First-principles data

LaB$_{2}$C$_{2}$ (space group #127), spin-orbit: if heavy by r2SCAN with the coupling to phonons -> γ (r2SCAN, with SOC correction if any) 2.81 mJ/(mol K²)
WTi$_{2}$S$_{2}$Se$_{4}$ (space group #8) by rVV10 -> lowest optical phonon frequency at Γ (imaginary shown as negative) 64.44 cm^-1
Lu$_{2}$In intermetallic (space group #194) by r2SCAN -> unit-cell edge length a 5.240 Å, c-axis length 6.547 Å, mass density 9.914 g/cc, mean NN distance 3.108 Å; vs measured: a = 5.239, c = 6.569 Å (powder)
SrCaGaSn intermetallic (space group #38) by r2SCAN -> volume-normalized absorption cross section of a small nanosphere in water (400–700 nm) 15 μm²/μm³, volume-normalized absorption cross section of a small nanosphere in water (700–1350 nm) 5.1 μm²/μm³
ordered RbK0.5Na0.5PtC2 (space group Cm) by r2SCANh -> mean atomic volume 24 Å^3/atom
HfTiAgAu intermetallic (space group #99) by r2SCAN -> mean atomic volume 18 Å^3/atom
Pm-3m RuAl(110) on F-43m BN(110) by r2SCAN+rVV10 with HSE06 band edges (remark: this method failed a lab check: a barrier's change between two metals on one substrate) -> n-type barrier height 3.32 eV, p-type barrier height 2.48 eV
magnesium gallium vanadium oxide MgGaVO4 (space group P4_1, tetragonal) by r2SCAN+U -> d$_{NN}$(Ga–O) 1.97 Å, d$_{NN}$(Mg–O) 1.97 Å, d$_{NN}$(V–O) 1.99 Å
sodium strontium vanadium oxide (Na$_{2}$SrV$_{4}$O$_{12}$) (space group #125) by r2SCAN -> vibrational free energy at 50 K 71 meV per atom, vibrational free energy at 100 K 69 meV per atom, vibrational free energy at 200 K 58 meV per atom, vibrational free energy at 298 K 39 meV per atom, vibrational free energy at 600 K -53 meV per atom, vibrational free energy at 1000 K -229 meV per atom
AlAs(001) covered by HfGe$_{2}$ by r2SCAN -> interface energy 0.02 J/m²
LaZnFeSnO$_{6}$ (space group #7) by r2SCAN+U and HSE06 (remark: signs depend on the cell's orientation) -> piezoelectric charge constant (d$_{11}$) -4.1 pC/N, piezoelectric charge constant (d$_{12}$) 19.6 pC/N, piezoelectric charge constant (d$_{13}$) -7.5 pC/N, piezoelectric charge constant (d$_{15}$) -0.7 pC/N, piezoelectric charge constant (d$_{24}$) 1.4 pC/N, piezoelectric charge constant (d$_{26}$) 10.8 pC/N
Cu$_{2}$ZnSiTe$_{3}$S (space group #8), electrons in the conduction band by HSE06 + SOC -> Seebeck coefficient α for a doping density of 1e+18/cm³ at 300 K -324 μV/K, Seebeck coefficient α for a doping density of 1e+19/cm³ at 300 K -148 μV/K, Seebeck coefficient α for a doping density of 1e+20/cm³ at 300 K -55 μV/K